Simulation summary

When CmSiS3 (P21/c) is calculated with r2SCAN, the energy above the convex hull is 20 meV per atom, the cohesive energy Ec is 4.94 eV atom⁻¹, the density is 5.58 g/cm3, the M_tot is 7 μB per formula unit and the spin-orbit-corrected formation energy per atom is -1.466 eV atom⁻¹.
We ran r2SCAN on Cu₄S₃ (I4₁/amd, no. 141) and found that its average volume per atom is 19.1 A^3/atom.
When Cr(NH3)4(OH)Cl2·2H2O (P-1) is calculated with r2SCAN+U+rVV10, the valence band effective density of states Nv at 300 K is 9e+20 cm^-3, the energy separation to the next valence band of the same spin is 0.00 eV and the splitting between the highest spin-up and highest spin-down valence states is 0.72 eV.
We ran r2SCAN on Ba₂Au₃Si (Pmm2, no. 25) and found that its real part of the dielectric constant at a wavelength of 633 nm is -3.9 and its imaginary dielectric function ε2(633 nm) is 16.
We ran r2SCAN on AgN₃O₄ (Pbca, no. 61) and found that its density-of-states mass of conduction electrons is 5.7 m_e, its effective density of states in the conduction band at 300 K is 3.4e+20 cm^-3, its energy distance from the lowest conduction band to the next is 0.00 eV, its valence-band hole effective mass is 6.2 m_e, its hole density-of-states effective mass is 9.9 m_e and its valence band effective density of states Nv at 300 K is 7.8e+20 cm^-3.
We ran LDA on C8H5NiS5 (P21) (at 1.5 GPa) and found that its maximum spin magnetic moment on a single atom is 0.285 μ_B.
We ran r2SCAN+rVV10 on RbErZnS₃ (Cmcm, no. 63) and found that its sulfur 3p band centre (filled states only, valence band top at zero) is -1.78 eV.
We ran r2SCAN+D4 on FeSi-type ReSi and found that its average volume per atom is 13.5 A^3/atom. In the lab, it shows a volume of 13.61 Å³/atom (diffraction).
When a lead-on-gallium substitution in Hf₂TiGa₂ (P4/mbm, no. 127) (1 out of 12) is calculated with r2SCAN, the lattice parameter a is 7.027 Å, the cell length c is 3.792 Å, the mean dopant-site bond length (CN = 9) is 2.882 Å and the per-atom volume change ΔV/V0 is 1.863 %.
When Y4SbAsTe2 (P2/m) is calculated with r2SCAN+rVV10, the ρλ figure of merit along the worst transport axis is 27.7 ×10⁻¹⁶ Ω m².
When a neutral aluminum vacancy in AuCu₃Al₂ (C2/c, no. 15) (supercell size: 48 atoms) is calculated with r2SCAN, the average outward displacement of the defect's nearest neighbors is -0.034 Å and the largest atomic shift in the host crystal is 0.137 Å.
We ran r2SCAN on AgPd₂Se₄ (Fd3̄m, no. 227) and found that its free-carrier plasma energy without interband screening is 2.63 eV, its lowest plasmon energy is 17.74 eV, its solar energy absorption of an opaque layer is 49 %, its VLT (10 nm film) is 29 % and its average interband dielectric loss factor ε″ over the 800–2500 nm band is 19.